formula & space group & functional & remark & result & experimental value \\
\hline
BaMn$_{2}$Ge$_{2}$ & No. 139 & DFT (r2SCAN) & - & largest local moment 3.92 μ_B; net magnetization 0.00 T; Fermi-level spin polarization magnitude 0.00 %; ferromagnetic stabilization energy relative to the lowest competing magnetic order -92 meV per magnetic atom & ordered moment 3.66 μB (for Mn, 2 K, neutron powder diffraction) \\
CuO & No. 84 & r2SCAN+U & - & largest local moment 0.66 μ_B; net magnetization 0.00 T; ferromagnetic stabilization energy relative to the lowest competing magnetic order -34 meV per magnetic atom & CuO (phase not stated): ordered moment 0.68 μB (for Cu, very low temperature) \\
Ca23Ge4VO32 & Cmmm & hybrid DFT (HSE06) & the magnetic order is undecided & largest local moment 2.31 μ_B; net magnetization 0.04 T & - \\
CuMg14HgO16 & Pmmm & r2SCAN+U & - & largest local moment 0.62 μ_B; net magnetization 0.00 T; ferromagnetic stabilization energy relative to the lowest competing magnetic order -56 meV per magnetic atom & - \\
Ti$_{2}$MoTe$_{4}$ & No. 11 & DFT (r2SCAN) & the magnetic order is undecided & largest local moment 1.32 μ_B; net magnetization 0.00 T; Fermi-level spin polarization magnitude 0.00 %; ferromagnetic stabilization energy relative to the lowest competing magnetic order -14.2 meV per magnetic atom & - \\
NbFeGe$_{2}$ & No. 55 & DFT (r2SCAN) & - & largest local moment 2.43 μ_B; net magnetization 0.00 T; Fermi-level spin polarization magnitude 0.00 %; ferromagnetic stabilization energy relative to the lowest competing magnetic order -29 meV per magnetic atom & - \\
CrZrV$_{2}$O$_{6}$ & No. 146 & DFT (r2SCAN) & the magnetic order is undecided & largest local moment 2.39 μ_B; net magnetization 0.00 T & - \\
LaCo4Ru & Cmmm & DFT (r2SCAN) & - & largest local moment 1.98 μ_B; net magnetization 1.01 T; Fermi-level spin polarization magnitude 56 %; ferromagnetic stabilization energy relative to the lowest competing magnetic order 44 meV per magnetic atom & - \\
Ru$_{2}$VO$_{4}$F$_{2}$ & No. 14 & r2SCAN+U & - & largest local moment 1.61 μ_B; net magnetization 0.00 T; ferromagnetic stabilization energy relative to the lowest competing magnetic order -44 meV per magnetic atom & - \\
CsCl-type MnHg & No. 221 & DFT (r2SCAN) & - & largest local moment 4.25 μ_B; net magnetization 0.00 T; Fermi-level spin polarization magnitude 0.00 %; ferromagnetic stabilization energy relative to the lowest competing magnetic order -56 meV per magnetic atom & ordered moment 3.7 μB (powder, for Mn, neutron diffraction) \\
LiSr7Ir16O48 & Cm & DFT (r2SCAN) & - & largest local moment 0.69 μ_B; ferromagnetic stabilization energy relative to the lowest competing magnetic order -4 meV per magnetic atom & - \\
MnBe$_{4}$ & No. 166 & DFT (r2SCAN) & - & largest local moment 2.38 μ_B; net magnetization 0.00 T; Fermi-level spin polarization magnitude 0.00 % & - \\
NaMnGe$_{2}$O$_{6}$ & No. 15 & r2SCAN+U & - & largest local moment 3.36 μ_B; net magnetization 0.40 T; ferromagnetic stabilization energy relative to the lowest competing magnetic order 2 meV per magnetic atom & ordered moment 1.92 μB (for Mn, 3 K, neutron powder diffraction) \\
Sc$_{2}$Rh & No. 140 & DFT (r2SCAN) & the magnetic order is undecided & largest local moment 0.07 μ_B; net magnetization 0.05 T; Fermi-level spin polarization magnitude 11 %; ferromagnetic stabilization energy relative to the lowest competing magnetic order 0.0 meV per magnetic atom & - \\
BiIr2O6 & P-31m & DFT (r2SCAN) & - & largest local moment 0.55 μ_B; net magnetization 0.00 T; ferromagnetic stabilization energy relative to the lowest competing magnetic order -24 meV per magnetic atom & - \\
Li$_{4}$Co$_{2}$(PO$_{4}$)F$_{5}$ & No. 36 & r2SCAN+U & - & largest local moment 2.63 μ_B; net magnetization 0.00 T; ferromagnetic stabilization energy relative to the lowest competing magnetic order -8 meV per magnetic atom & - \\
ScVO$_{3}$ & No. 73 & hybrid DFT (HSE06) & the magnetic order is undecided & largest local moment 1.55 μ_B; net magnetization 0.42 T; ferromagnetic stabilization energy relative to the lowest competing magnetic order -1 meV per magnetic atom & - \\
MoGe3P5 & P4/nmm & r2SCAN+rVV10 & - & largest local moment 0.41 μ_B; net magnetization 0.00 T; Fermi-level spin polarization magnitude 0.00 %; ferromagnetic stabilization energy relative to the lowest competing magnetic order -5 meV per magnetic atom & - \\
CuRu$_{2}$OI$_{6}$ & No. 7 & r2SCAN+rVV10 & the magnetic order is undecided & largest local moment 0.71 μ_B; net magnetization 0.03 T; Fermi-level spin polarization magnitude 49 % & - \\
CmNi & No. 63 & DFT (r2SCAN) & - & largest local moment 6.80 μ_B; net magnetization 0.00 T; Fermi-level spin polarization magnitude 0.00 %; ferromagnetic stabilization energy relative to the lowest competing magnetic order -27 meV per magnetic atom & - \\
NaFeTiO4 & Pmc21 & r2SCAN+U & - & largest local moment 4.00 μ_B; net magnetization 0.00 T; ferromagnetic stabilization energy relative to the lowest competing magnetic order -5 meV per magnetic atom & - \\
GdI$_{2}$Br & No. 12 & DFT (r2SCAN) & - & largest local moment 6.98 μ_B; net magnetization 0.00 T; ferromagnetic stabilization energy relative to the lowest competing magnetic order -1 meV per magnetic atom & - \\
Sr$_{2}$RuO$_{5}$ & No. 62 & DFT (r2SCAN) & - & largest local moment 0.89 μ_B; net magnetization 0.00 T; ferromagnetic stabilization energy relative to the lowest competing magnetic order -9 meV per magnetic atom & - \\
Sr$_{2}$TaWO$_{6}$ & No. 87 & DFT (r2SCAN) & - & largest local moment 1.08 μ_B; net magnetization 0.00 T; ferromagnetic stabilization energy relative to the lowest competing magnetic order -210 meV per magnetic atom & - \\
Y$_{6}$CrGe & No. 26 & DFT (r2SCAN) & - & largest local moment 3.85 μ_B; net magnetization 0.13 T; Fermi-level spin polarization magnitude 35 %; ferromagnetic stabilization energy relative to the lowest competing magnetic order 21 meV per magnetic atom & - \\
Bi2FeCrO6 & Pc & r2SCAN+U & - & largest local moment 3.93 μ_B; net magnetization 0.00 T; ferromagnetic stabilization energy relative to the lowest competing magnetic order -85 meV per magnetic atom & - \\
CrAl4 & Cm & DFT (r2SCAN) & - & largest local moment 1.72 μ_B; net magnetization 0.00 T; Fermi-level spin polarization magnitude 0.00 % & - \\
VOI & No. 59 & r2SCAN+rVV10 & - & largest local moment 1.50 μ_B; net magnetization 0.00 T; ferromagnetic stabilization energy relative to the lowest competing magnetic order -14 meV per magnetic atom & - \\
Mn$_{6}$GePo$_{4}$ & No. 85 & r2SCAN+rVV10 & - & largest local moment 4.24 μ_B; net magnetization 0.00 T; ferromagnetic stabilization energy relative to the lowest competing magnetic order -241 meV per magnetic atom & - \\
V$_{6}$FeSi & No. 200 & DFT (r2SCAN) & - & largest local moment 1.51 μ_B; net magnetization 0.00 T; Fermi-level spin polarization magnitude 0.00 %; ferromagnetic stabilization energy relative to the lowest competing magnetic order -5 meV per magnetic atom & - \\
ScMn$_{2}$Pd$_{9}$ & No. 123 & DFT (r2SCAN) & - & largest local moment 4.18 μ_B; net magnetization 0.00 T; Fermi-level spin polarization magnitude 0.00 %; ferromagnetic stabilization energy relative to the lowest competing magnetic order -9 meV per magnetic atom & - \\
LaCo$_{3}$ & No. 62 & DFT (r2SCAN) & - & largest local moment 1.84 μ_B; net magnetization 0.74 T; Fermi-level spin polarization magnitude 38 %; ferromagnetic stabilization energy relative to the lowest competing magnetic order 68 meV per magnetic atom & - \\